DFT results

| Formula | Symmetry | System | expt. | Functional | Remark | Result |
|---|---|---|---|---|---|---|
| C4H4BrN2NaO3 | C2/c | - | - | r2SCAN+rVV10 | - | Na RMS displacement per axis at 298 K 0.141 angstrom; C RMS displacement per axis at 298 K 0.135 angstrom; O RMS displacement per axis at 298 K 0.162 angstrom; N RMS displacement per axis at 298 K 0.144 angstrom; H RMS displacement per axis at 298 K 0.203 angstrom; Br RMS displacement per axis at 298 K 0.145 angstrom |
| KLiI2 | Cmcm | - | - | LDA | - | average volume per atom 34.3 Å³ per atom |
| ScAlIrO6 | P-31c | 600 K | - | r²SCAN | - | κ_L 5.1 W/mK; κ_lat without phonon-isotope scattering 5.1 W/mK; lattice thermal conductivity at a crystallite size of 100 nm 3.8 W/mK; thermal diffusivity of the lattice 1.4 mm²/s; constant-volume heat capacity 3.53 MJ/(m³ K); mode-heat-capacity-weighted average anharmonic linewidth as a percentage of frequency 2.4 |
| Sr3WO6 | C2/m | - | - | r²SCAN | - | bulk modulus 115 GPa |
| Lu2Cr7N9 | R-3 | - | - | HSE | - | Young's modulus calculated with HSE06 448 GPa; shear modulus μ 187.3 GPa; K_HSE06 246 GPa |
| Hf2Be17 | P6_3/mmc | - | - | r²SCAN | - | worst-axis ρ_0λ 22.7 ×10⁻¹⁶ Ω m² |
| La3Al4Si6 | P-3m1 | - | - | r²SCAN | - | average La Bader charge 1.42 e; average Al Bader charge 1.80 e; average Si Bader charge -1.91 e |
| FeZnSn2O6 | R3 | - | - | PET-OMat-S (machine-learned potential) | - | Hill shear modulus 40.07 GPa; Young's modulus (Voigt–Reuss–Hill average) 109.7 GPa; elastic constant C11 255.6 GPa; elastic constant C12 129.9 GPa; elastic constant C13 85.53 GPa; elastic constant C33 178.9 GPa |
| Rb2Pb2Se2S | C2/m | - | - | HSE | - | computed bandgap 1.50 eV |
| GaCrVO6 | P4_2nm | - | - | r2SCAN+U shifted to the HSE06 gap | - | computed onset energy in excess of the band gap E_g 0.00 eV; direct absorption edge (α = 10 μm⁻¹) 1.66 eV; absorption coefficient at 589 nm from direct transitions 15 per μm; limiting efficiency of a 0.5-micrometre-thick solar cell based on the direct absorption spectrum 31.9 % |
| CoNi3 | P-6m2 | - | CoNi3 (alloy, Fm-3m): ordered moment 1.9 μB (for Co, neutron diffuse scattering), saturation moment per atom 0.9625 μB (magnetic induction) | r²SCAN | - | max. atomic moment 2.01 Bohr magnetons; net magnetization 1.12 T; absolute spin polarisation at the Fermi level 75 %; lowest energy among non-FM spin configurations, referenced to FM 24 meV per magnetic atom |
| Nb3GaC | Cmcm | - | - | r²SCAN | - | density 8.05 g cm⁻³; energy above the convex hull of competing phases -26 meV/atom; E_coh per atom 6.53 eV per atom; density of states at the Fermi level 0.46 per eV per atom |
| Ge3BrCl5 | C2/m | - | - | r2SCAN+rVV10 | - | per-atom electron population of the occupied Ge(4s) states 1.9; Ge 4s-band center vs. VBM (occupied states) -6.30 eV; per-atom electron population of the occupied Ge(4p) states 1.5; per-atom electron population of the occupied Br(4p) states 5.2; Br 4p-band center vs. VBM (occupied states) -2.68 eV; per-atom electron population of the occupied Cl(3p) states 5.4 |
| C8H14CuN4O8 | P2_1/c | - | - | r2SCAN+rVV10 | - | electron mass 17° off the c-axis 39 mₑ |
| Y2RhGa3 | - | (10-10) film, about 14 Å thick (on the ordered crystal's own axes) | - | HSE | - | DOS within ~0.2 eV of E_F 0.335 states/eV per atom |
| zinc-blende MgSe | F-43m | at 300 K | - | r2SCAN+rVV10 | - | κ_L 25 W/mK; κ_lat without phonon-isotope scattering 28 W/mK; lattice thermal conductivity at a crystallite size of 100 nm 12 W/mK; thermal diffusivity of the lattice 17 mm²/s; constant-volume heat capacity 1.46 MJ/(m³ K); mode-heat-capacity-weighted average anharmonic linewidth as a percentage of frequency 0.69 |
| Fe4Ir | I4/m | - | - | PBEsol+DMFT | - | largest screened d-shell local moment in the paramagnetic phase 2.199 Bohr magnetons; largest instantaneous d-shell moment m_inst 2.574 Bohr magnetons |
| CaRh2O4 | Fd-3m | - | - | r2SCAN + spin-orbit coupling | The undoped crystal's own electrons and holes change the coefficient by 10 μV/K or more up to 10¹⁸ per cm³ at 900 K, and the second set's often at heavier doping and lower temperature too. Those values hang on the gap, and on giving electrons and holes the same relaxation time. r2SCAN usually makes a gap too narrow. HSE06 gives these bands a gap of 3.12 eV | carrier concentration n = p in the undoped material at 900 K 5.6e+16 per cm³ |
| Ca2Sb2O7 | Imma | Pm on Ca's site, site 4c at 0.25 0.25 0.25 | - | HSE | 4f levels left out | ε(+/0) − E_v 3.76 eV; E_c − ε(+/0) 0.02 eV |
| KLi2BN2 | I4/mmm | - | - | GGA-PBEsol | - | hole effective mass (harmonic mean over directions) 1.232 mₑ; Hill shear modulus 29.04 GPa; Young's modulus (Voigt–Reuss–Hill average) 74.88 GPa; elastic constant C11 98.13 GPa; elastic constant C12 46.51 GPa |
| InGa2AlO6 (010) | C2/c | - | - | r²SCAN | - | γ_surf 1.34 J/m2 |
| GaAlP2 | R3m | - | - | r²SCAN | - | nearest-neighbour bond length d(Al–P) 2.37 angstrom; nearest-neighbour bond length d(Ga–P) 2.37 angstrom |
| PdPt2Be3 | P-3m1 | - | - | r²SCAN | - | average volume of palladium atoms by Bader partitioning 17.6 Å^3; average volume of platinum atoms by Bader partitioning 21.9 Å^3; average volume of beryllium atoms by Bader partitioning 2.0 Å^3 |
| Na3Cr2NpSe6 | C2/m | - | - | r²SCAN | - | magnitude of the Cr spin magnetic moment with spin-orbit coupling 3.11 Bohr magnetons; magnitude of the Np spin magnetic moment with spin-orbit coupling 3.42 Bohr magnetons; net μ_spin (SOC) 9.87 μB per formula unit |
| K2OsBr4Cl2 | C2/m | - | - | r2SCAN+rVV10 | - | computed bandgap 0.41 eV |
| BaRh3Ni2 | P6/mmm | - | - | r²SCAN | - | heat of formation 0.00 eV per atom |
| SrCaCuO3 | C2/m | 300 K | - | r²SCAN | - | third-order anharmonic force in classically sampled thermal configurations as a percent of the harmonic force 17; four-phonon share of heat-carrying phonon scattering in per cent 5; tunnelling contribution as a percentage of thermal conductivity 6 |
| CsTl2BiBr6 | R3 | - | - | r2SCAN + spin-orbit coupling | - | hole-band spin splitting 61 meV; linear-in-k valence-band spin-splitting parameter 0.31 eV Å; magnitude of the conduction-band spin splitting 200 meV |
| rhombohedral LaAlO3 | - | interstitial silver (Ag_i) diffusion, q = +2, unpaired electrons: 1 | - | CCSD(T) embedded in RPA+ | The program warned of lost_moment; this method missed its lab check | migration energy for three-dimensional diffusion 1.93 eV |
| Rh3Pt3Sn2 | Pmmm | - | - | r²SCAN | - | real part of the relative permittivity at 633 nm -1.6; imaginary part of the dielectric constant at a wavelength of 633 nm 40 |
| CaPdP2O7 | Imma | Y on Ca's site | - | r2SCAN with HSE06 band edges | - | ε(+/0) − E_v 2.09 eV; E_c − ε(+/0) 0.28 eV |
| WMoS4 | Cmm2 | point defect v_S, at (0, 0.12, 0.33) on a 4e lattice site | - | HSE | - | ε(0/-) − E_v 0.85 eV; E_c − ε(0/-) 0.68 eV |